Computed values

hexagonal Y₄ZnN₃ [No. 194] by r2SCAN => single-crystal elastic constant C11 233 GPa, single-crystal elastic constant C12 71.7 GPa, single-crystal elastic constant C13 54.0 GPa, single-crystal elastic constant C33 177 GPa, single-crystal elastic constant C44 51.3 GPa
beta-bismuth orthoarsenate by HSE06 => computed band gap 4.38 eV
Heusler Ni₂VSn [No. 225] by RPBE (remark: in its own antiferromagnetic order) => magnetic moment 0.00 μ_B/atom
LaFeAsO [P4/nmm] by r2SCAN (remark: without LO-TO splitting) => highest phonon wavenumber at q = 0 (without LO–TO splitting) 436 cm^-1 [experimental value: highest zone-centre phonon 438 cm⁻¹ (powder, far-infrared reflectivity)]
AgAlTeSe [Cc] by r²SCAN+rVV10 => effective mass of electrons 0.16 m_e
cubic strontium titanium trioxide by HSE06 => computed smallest direct gap 3.71 eV [experimental value: smallest direct gap 3.75 eV (cubic perovskite, Γ-Γ)]
orthorhombic FrAsS₃ [No. 71] by HSE06 => computed smallest direct gap 2.47 eV, computed band gap with SOC 2.46 eV, computed direct band gap with SOC 2.46 eV
orthorhombic BaZnCl₄ [No. 52] by r²SCAN+rVV10 and r²SCAN => position of the strongest infrared absorption band 278 cm^-1, intensity of the strongest IR band 121 km/mol, total infrared intensity 795 km/mol, highest polar longitudinal optical phonon frequency 317 cm^-1
Pmc21 AlInN2(100) [wurtzite (11-20)] on Fm-3m AgCl(110), fit 3 by r²SCAN+rVV10 with HSE06 band edges => E_v(AlInN₂) - E_v(AgCl) 0.800 eV, E_c(AlInN₂) - E_c(AgCl) 0.956 eV
CuZnAs [Cmcm] by HISS+SOC => computed band gap 0.00 eV
GaAs0.927N0.073 [F-43m], random alloy by r2SCAN => mean nearest-neighbour Ga–As distance 2.45 Å, mean nearest-neighbour Ga–N distance 2.07 Å
Suzuki-type Li₆VCl₈ by HSE06 => computed band gap 4.53 eV
monoclinic SrLaGa₂ [No. 11] by r2SCAN => Sr 4d partial density of states at the Fermi level per eV per Sr atom 0.33, La 5d partial density of states at the Fermi level per eV per La atom 0.45, La 4f partial density of states at the Fermi level per eV per La atom 0.058, Ga 4s partial density of states at the Fermi level per eV per Ga atom 0.016, Ga 4p partial density of states at the Fermi level per eV per Ga atom 0.47
tetragonal HoCu₂Ge₂ [No. 139] by r2SCAN => CIELAB lightness L* 75, a* 4, b* (CIELAB color) 0.00, C* (CIELAB color) 4
tetragonal Y₂MgIr₄Ga₃ [No. 115] by r2SCAN => single-crystal elastic constant C11 179 GPa, single-crystal elastic constant C12 95.7 GPa, single-crystal elastic constant C13 136 GPa, single-crystal elastic constant C33 184 GPa, single-crystal elastic constant C44 18.6 GPa, single-crystal elastic constant C66 49.2 GPa
tetragonal TmBi₂O₄Cl [No. 123] by r2SCAN => mean Bader charge on thulium atoms 2.26 e, mean Bader charge on bismuth atoms 1.89 e, mean Bader charge on oxygen atoms -1.32 e, mean Bader charge on chlorine atoms -0.78 e